Calculated properties

formula  space group  system  functional  remark  result  experiment
KO3PdPr  C2/m  -  r2SCAN + SOC  The undoped crystal's own electrons and holes change the coefficient by 10 μV/K or more up to 10¹⁸ per cm³ at 600 K and up to 10²⁰ at 900 K, and the second set's often at heavier doping and lower temperature too. Those values, of which some even have their sign reversed, hang on the gap, and on giving electrons and holes the same relaxation time. r2SCAN usually makes a gap too narrow. In the DFT code and without spin-orbit coupling, HSE06 gives these bands a gap of 2.33 eV  undoped thermopower S at 600 K with relaxation time inversely proportional to the DOS -716 μV K⁻¹; undoped thermopower S at 900 K with relaxation time inversely proportional to the DOS -503 μV K⁻¹  -
C6H4BrNO3  P2_1/c  -  r2SCAN+D3(BJ)  -  cell volume per atom 11.8 Å^3/atom  volume = 12.58 Å³/atom (293 K, diffraction)
CaAg2SnSe4  I222  -  HSE06  -  computed minimum vertical gap between the valence and conduction bands 1.24 eV; computed band gap with SOC 0.77 eV; computed lowest direct bandgap including spin-orbit interaction 1.24 eV  -
P3SSc4  Pm-3m  -  r2SCAN  -  shear modulus of elasticity 75.1 GPa; elastic modulus 182 GPa; Poisson's ratio 0.21; volumetric mass density 3.42 g cm⁻³; incompressibility K 105 GPa; elastic anisotropy index Aᵁ 0.29  -
Cu4Sn4Sr3  Immm  -  r2SCAN  -  Im ε_inter at ħω = 0.5 eV 44; Im ε_inter at ħω = 0.75 eV 26; Im ε_inter at ħω = 1 eV 25; Im ε_inter at ħω = 1.25 eV 17; Im ε_inter at ħω = 1.5 eV 14; Im ε_inter at ħω = 2 eV 11  -
HfO5Te  C2/c  wavelength: 193, thickness: 2000, diameter: 80, bias: 5, gap: G0W0, bands: semilocal  G0W0 from r2SCAN, with r2SCAN's spin-orbit correction  -  computed energy gap of the photodiode's absorbing layer 4.58 eV  -
Zn0.25Co0.75TiO3  R-3  random alloy  r2SCAN+U  -  volumetric mass density 5.02 g cm⁻³; unit-cell volume increase over the Vegard value 0.0 %  -
CuLa2PdSi2  P-6m2  -  r2SCAN  -  B_0 91 GPa  -